UPu2HfN4 [P2/m, No. 10] was studied in r2SCAN, where its E_form equals -1.71 eV atom⁻¹.
Ba2ThBe2As4 [C2/m, No. 12] was studied in r2SCAN+SOC, where its r2SCAN-calculated gap including spin-orbit effects equals 0.46 eV.
MoTlOCl4 [C2] (+1.5% biaxial strain in the (100) plane, other dimensions held) was studied in optB86b-vdW+U, where its maximum local spin moment equals 0.937 μ_B.
Within PBEsol+D3(BJ), ordered Mg0.4Cd0.6S (11-20) [R-3m, No. 166] (7.5 Å thick film) is found to have a CBM depth below vacuum of 4.40 eV.
Within r2SCAN+SOC, n-type carriers in SrBe3O4 [P-62c, No. 190] is found to have a maximum power factor per unit relaxation time (PF/τ) for Seebeck magnitudes ≥ 100 μV/K at 900 K of 14 ×10¹⁰ W/(m K² s).
TiBi [P213, No. 198] was studied in HSE06, where its DOS near E_F (about ±0.4 eV) equals 0.475 states/eV per atom.
SrAlH5 [Pbcm, No. 57] (evaluated at temperature T = 300 K) was studied in r2SCAN, where its median MFP of heat-carrying phonons equals 37 nm, its median speed of heat-carrying phonons equals 2.9 km/s and its median heat-carrier lifetime equals 14 ps.
K2SrPuO4 [P2/m, No. 10] was studied in r2SCAN+U, where its 3p-projected electron count per K site in the occupied bands equals 5.9, its occupied K 3p band centre relative to the VBM equals -13.47 eV, its 6d-projected electron count per Pu site in the occupied bands equals 1.4, its occupied Pu 6d band centre relative to the VBM equals -2.85 eV, its 5f-projected electron count per Pu site in the occupied bands equals 4.8 and its occupied Pu 5f band centre relative to the VBM equals -1.06 eV.
Mg3Hg2Se5 [I-4m2] was studied in r2SCAN+rVV10 and r2SCAN, where its frequency of the most intense IR-active phonon equals 284 cm^-1, its infrared intensity I_IR of the strongest IR-active phonon equals 745 km/mol, its total intensity of the IR-active modes equals 2614 km/mol and its frequency of the highest polar LO mode equals 329 cm^-1.
PrMg2 (100) covered by ScGe2 (010) was studied in r2SCAN+rVV10, where its W_sep equals 2.89 J/m^2, its d_min (film–substrate) equals 2.72 Å and its contact potential difference Φ(ScGe2) − Φ(PrMg2) equals 1.97 eV.
Within r2SCAN, β-ZnP2 [P21/c] (at 300 K) is found to have an a-axis lattice thermal conductivity of 18 W/m-K, a lattice thermal conductivity along the b axis of 17 W/m-K and a κ_ph ∥ c of 20 W/m-K. Experiment gives ZnP2 (P41212) a thermal conductivity of 14 W/(m K) (single crystal, 300 K).
Within r2SCAN, Pb2Fe2OS2F2 [I4/mmm] (-2% biaxial strain in the (001) plane) is found to have a maximum local spin moment of 3.378 μ_B, a strain energy E_s of 7.722 meV atom⁻¹ and a mean in-plane stress (negative in compression) of -3.799 GPa.
Fm-3m CaSe(100) on Pm-3m RbGeI3(100) was studied in r2SCAN+rVV10, where its W_sep equals 0.357 J/m^2, its d_min (film–substrate) equals 2.72 Å and its interface dipole equals -1.34 eV.
Within PET-MAD-S 1.6 (machine-learned potential), Al4NPAs2 [Amm2, No. 38] (lattice fixed to that of Ga4NPAs2) is found to have a frequency of the lowest Γ-point optical mode (negative values denote imaginary frequencies) of 92.62 cm^-1.
Ti5Zn2 [C2/m] was studied in r2SCAN, where its theoretical density equals 5.38 g/cm^3.
cobalt-iron-scandium-boron metallic glass (55 at.% Co, 18 at.% Fe, 5 at.% Sc and 22 at.% B) was studied in r2SCAN (remark: a learned potential made the glass; this method failed its lab check), where its vibrational thermal conductivity κ_vib (300 K) equals 0.87 W/m-K.
Ni2Mn3Cr(PO4)6 [P1, No. 1] was studied in r2SCAN+U, where its electron m* at 2° relative to [11−1] equals 0.71 m_e and its conduction-band effective mass along the [1−11] axis equals 1.3 m_e.
Within r2SCAN+rVV10, BaSnO3 (100) covered by MgBe2N2 (10-11) is found to have a W_sep of 2.03 J/m^2, a d_min (film–substrate) of 1.64 Å and an interface dipole of 0.0699 eV.
Within r2SCAN+rVV10, ordered SrAgSb0.5P0.5 [P-6m2, No. 187] is found to have a total DOS at the Fermi energy calculated with SOC of 0.004 per eV per atom.
RbNa2I3 [Immm] was studied in r2SCAN+rVV10, where its volume equals 39.5 A^3/atom.
Within r2SCAN, Al2SiO5 [Pnnm, No. 58] is found to have an electron density-of-states effective mass of 0.47 m_e, an effective density of states in the conduction band at 300 K of 8e+18 cm⁻³, an energy offset of the second conduction band from the first of 1.90 eV, an effective hole mass of 4.1 m_e, a hole DOS effective mass of 4.3 m_e and a N_v at 300 K of 2.3e+20 cm⁻³.
Within r2SCAN+rVV10, CsAcTe4 [P4/nbm, No. 125] is found to have a Cs-site V_zz of -4.43 ×10²¹ V/m², an EFG asymmetry (Cs) of 0.00, a size of the Cs NMR quadrupolar coupling C_Q of 0.367 MHz, a highest pure quadrupole resonance frequency of cesium of 0.079 MHz, an Ac-site V_zz of 3.09 ×10²¹ V/m² and an EFG asymmetry (Ac) of 0.00.
Within r2SCAN+U shifted to the HSE06 gap, Mg2CoTa2O8 [C2/c, No. 15] is found to have an index of refraction along b at a wavelength of 589 nm of 2.01, an index of refraction at 589 nm along a principal axis tilted 38° from a of 2.02 and an index of refraction at 589 nm for light polarized 38° from the c-axis of 2.06.
NaTcRhP2 [I-4m2] was studied in r2SCAN, where its plasma frequency equals 3.45 eV, its root mean square (RMS) electron velocity on the Fermi surface equals 3.62 ×10⁵ m/s, its ρλ equals 16.3 ×10⁻¹⁶ Ω m², its minimum unscreened plasma frequency equals 3.43 eV, its maximum plasma frequency equals 3.46 eV and its electrical resistivity times electron mean free path (ρ·λ) for transport along the best axis equals 16.1 ×10⁻¹⁶ Ω m².
Within HSE06+SOC, orthorhombic WP2 is found to have a c-axis electrical conductivity per relaxation time σ/τ of the undoped material at 300 K of 110 ×10¹⁸ per Ω m s, a c-axis electrical conductivity per relaxation time σ/τ of the undoped material at 600 K of 110 ×10¹⁸ per Ω m s and a c-axis electrical conductivity per relaxation time σ/τ of the undoped material at 900 K of 110 ×10¹⁸ per Ω m s.
Yb5Pb3 [P63/mcm, No. 193] was studied in r2SCAN, where its real permittivity ε′ at 633 nm equals 6.0 and its imaginary part of the relative permittivity at 633 nm equals 16.
Within r2SCAN+SOC, electrons in Ta2CrB2 [P4/mbm] (remark: The undoped crystal's own electrons and holes change the coefficient by 10 μV/K or more up to 10²¹ per cm³ at 300 K, up to 10²¹ at 600 K and up to 10²¹ at 900 K, and the second set's often at heavier doping and lower temperature too. Those values, of which some even have their sign reversed, hang on the overlap, and on giving electrons and holes the same relaxation time. r2SCAN can close a real gap) is found to have a Seebeck coefficient S at T = 900 K and doping concentration 1e+18 cm⁻³ of 2 uV/K, a Seebeck coefficient S at T = 900 K and doping concentration 1e+19 cm⁻³ of 2 uV/K, a Seebeck coefficient S at T = 900 K and doping concentration 1e+20 cm⁻³ of 0 uV/K and a Seebeck coefficient S at T = 900 K and doping concentration 1e+21 cm⁻³ of -15 uV/K.
Within r2SCAN, Y2NiAu3 [Pmm2] (remark: elastically unstable) is found to have a theoretical density of 11 g/cm^3.
Fe3Pd [P4/mmm, No. 123] was studied in r2SCAN, where its reflectivity for light of wavelength 450 nm equals 57 %, its reflectivity for light of wavelength 550 nm equals 55 %, its reflectivity for light of wavelength 633 nm equals 56 % and its reflectivity for light of wavelength 650 nm equals 57 %.
Within r2SCAN+rVV10, C19H30I2N5Rh [P1] is found to have a 2p-projected electron count per N site in the occupied bands of 3.2, an occupied N 2p band centre relative to the VBM of -5.83 eV, a 1s-projected electron count per H site in the occupied bands of 0.7, an occupied H 1s band centre relative to the VBM of -5.67 eV, a 4d-projected electron count per Rh site in the occupied bands of 7.8 and an occupied Rh 4d band centre relative to the VBM of -1.99 eV.
Zn2Ge3O8 (210) [P4332, No. 212] (outermost layer O, subsurface half a layer of Zn and Ge2O3, from the bulk band edges) was studied in HSE06, where its CBM depth below vacuum equals 3.97 eV.
Kurrol's salt (NaPO3) [P21/c, No. 14] was studied in r2SCAN, where its E_g (r2SCAN, no SOC) equals 6.12 eV.